Na₂SnCl₄ (space group Imma, No. 74) by DFT-r2SCAN => mean atomic volume 28.6 A^3/atom
SrPtS₂ (space group C2/m, No. 12) by DFT-PBE => magnetization M 0.00 Bohr magnetons per atom
CdI2-type NiO₂ by r2SCAN+rVV10 => G 54 GPa, Young's modulus of elasticity 135 GPa
RhIrSi (space group Pnma) by DFT-r2SCAN => calculated density 13.38 g/cc, cohesive energy 6.38 eV per atom, electronic DOS g(E_F) 0.55 per eV per atom
wurtzite ZnS, (0001) plane strained biaxially by +1.5% by DFT-PBEsol (remark: without LO-TO splitting) => top zone-centre optical mode 334 cm^-1 [experimental value: unstrained ZnS (F-43m): highest zone-centre phonon = 277 cm⁻¹ (Raman scattering at room temperature)]
Bi2CuO2Br3 (space group P-4) by vdW-DF3-opt2 => calculated density 7.18 g/cc, decomposition energy (negative if stable) 27 meV atom⁻¹
Sc₃Rh₂Au (space group P3̄m1, No. 164) by BLYP => DOS within ~0.4 eV of E_F 0.630 states/eV per atom
CaNi(TeO3)2 (space group P-1) by r2SCAN+U => computed direct band gap 3.45 eV
MoB₃P₅ (space group P3m1, No. 156), spin-restricted by DFT-r2SCAN => heat of formation -0.45 eV per atom
V₂Cr₂AlC₃ (space group P6₃/mmc, No. 194), double counting: fixed, kelvin: 600 by PBEsol+DMFT at 600 K with a fixed double counting => magnetic-ion character at the poorer band edge in DMFT, set to 0 if gapless or if a wide band determines the gap 0.0 %
Ba₂CoF₆ (space group Fm3̄m, No. 225) by DFT-r2SCAN => calculated density 5.54 g/cc, decomposition energy (negative if stable) 58 meV atom⁻¹, cohesive energy 5.05 eV per atom
Hf₃PtS₃Se₅ (space group P3m1, No. 156) by vdW-DF-C09 => computed minimum direct energy gap 1.074 eV
IrGaSn (space group F4̄3m, No. 216) by DFT-PBEsol => magnetization M 0.00 Bohr magnetons per atom
YRu₂Ga₂B (space group P4/mmm, No. 123) by DFT-r2SCAN => heat of formation -0.66 eV per atom
Cd₃In₂Te₆ (space group Cm, No. 8) by r2SCAN+rVV10 => computed direct band gap 0.61 eV
triclinic CuWO4 (space group P-1) by DFT-r2SCAN => computed direct band gap 1.29 eV
NaAgSi (space group F4̄3m, No. 216) by DFT-r2SCAN => heat of formation 0.35 eV per atom
HfCu (space group Pm3̄m, No. 221) by DFT-r2SCAN => mean atomic volume 16.6 A^3/atom
PaU₂Se₃S₃ (space group P6̄2m, No. 189) by DFT-r2SCAN => mean atomic volume 22.2 A^3/atom
InI (space group Cmcm, No. 63) by DFT-PBE => mean atomic volume 39.0 A^3/atom [experimental value: volume = 37.35 Å³/atom (diffraction)]
NbTe₄ (space group P4/mcc, No. 124), (110) slab, 18.7 Å thick film by DFT-HSE06 => computed band gap E_g 0.00 eV [experimental value: bulk NbTe4 (P4/mcc): band gap = 0 eV (metallic, no gap)]
GaAl₂P₃ (space group I4̄m2, No. 119) by GW (G0W0@PBEsol) => computed minimum direct energy gap 2.568 eV
MgHgS₂ (space group P4̄m2, No. 115) by DFT-PBEsol => heat of formation -0.79 eV per atom
Cs₃Mn₄P₃Cl₂ (space group P4/mmm, No. 123) by DFT-r2SCAN => magnetization M 0.00 Bohr magnetons per atom
Fe₂RuSi (space group F4̄3m, No. 216) by DFT-r2SCAN => calculated density 8.36 g/cc, cohesive energy 5.39 eV per atom, electronic DOS g(E_F) 0.47 per eV per atom
MgZnO2 (space group R3m), +2.4% uniaxial strain along [11-20], other dimensions held by DFT-PBE => avg. NN distance r_NN 2.003 Å, d_min(Zn–first shell) 2.012 Å, maximum first-shell bond length around zinc 2.032 Å
Fe₃Se₄ (space group Pmm2, No. 25) by DFT-r2SCAN => calculated density 4.75 g/cc, cohesive energy 3.78 eV per atom [experimental value: Fe3Se4 (monoclinic, pseudo NiAs type, C2/m): density = 6.52 g/cm³ (powder, 293 K, X-ray density from cell, neutron diffraction)]
FeTi(BO3)2 (space group P-3) by r2SCAN+U => calculated density 3.33 g/cc, decomposition energy (negative if stable) 77 meV atom⁻¹
K₂NaP (space group F4̄3m, No. 216) by r2SCAN+rVV10 => calculated density 2.09 g/cc, decomposition energy (negative if stable) 51 meV atom⁻¹, cohesive energy 2.00 eV per atom
FeVO₃ (space group P6₃/mmc, No. 194) by DFT-r2SCAN => calculated density 4.93 g/cc, decomposition energy (negative if stable) 139 meV atom⁻¹, cohesive energy 5.62 eV per atom, electronic DOS g(E_F) 0.50 per eV per atom
LaCdGe (space group P6₃mc, No. 186) by DFT-r2SCAN => DOS within ~0.2 eV of E_F 0.688 states/eV per atom
TiBCl (space group P-3m1) by r2SCAN+rVV10 => integrated solar absorptance A_sol of an optically flat surface 56 %, plasmonic figure of merit −ε′/ε″ at 633 nm 0.00, 633 nm reflectivity 32 %, polarization contrast in reflectance at 633 nm 10 points